Simulation summary

Rh-covered Ru(0001) under a strain of +1.5% at 220 °C by RPBE energies in a Boltzmann average over cells with 0 to 3 CO => θ(CO) 0.36 ML
Ca<sub>4</sub>O<sub>3</sub>S [Pm-3m] by PBE => calculated E<sub>gap</sub> 2.85 eV
rock-salt BP by PBE => DOS near E<sub>F</sub> (about ±0.2 eV) 0.382 states/eV per atom, mean carrier speed at the Fermi energy 11.01 10⁵ m/s, energy difference ΔE with respect to the zincblende phase 1067 meV per atom
Na3VO4 [P21] by r2SCAN => average volume per atom 13.7 Å³ per atom
B2 AgLa by WC => average volume per atom 26.5 Å³ per atom; vs lab value: volume 26.58 Å³/atom (diffraction)
ordered In<sub>0.5</sub>Al<sub>0.5</sub>Sb [P-4m2], +1% (110) biaxial strain by PBEsol => lattice parameter along the a axis 4.486 Å, cell parameter along the c axis 6.386 Å, density 4.979 g/cm3, nearest-neighbor distance averaged over all atoms 2.725 Å, shortest bond length from In to its first coordination sphere 2.814 Å, longest In bond length in the first coordination shell 2.814 Å
CsCuTiSe3 [Cmc21], start: r²SCAN by GW (G0W0@r2SCAN) => calculated E<sub>gap</sub> 0.98 eV
monoclinic HoBO₃ [C2/c] by r2SCAN (remark: 4f moments left out) => total magnetic moment per atom 0.00 Bohr magnetons per atom
B1 CaS, -1.5% (001) biaxial strain by LDA (remark: doubtful) => conduction-band effective mass 0.37 m0
S<sub>2</sub>Se<sub>6</sub>TaW<sub>3</sub> [Pm] by GFN1-xTB (tight binding) => DOS near E<sub>F</sub> (about ±0.4 eV) 0.287 states/eV per atom
rock-salt SrTe [Fm-3m], 1 GPa by GW (G0W0@PBE) => calculated minimum vertical band gap 3.501 eV; vs lab value: SrTe (Fm-3m) at ambient pressure: smallest direct gap 3.6 eV (optical spectroscopy)
Ruddlesden-Popper Ba<sub>2</sub>S<sub>4</sub>Zr by r2SCAN+rVV10 => average volume per atom 27.7 Å³ per atom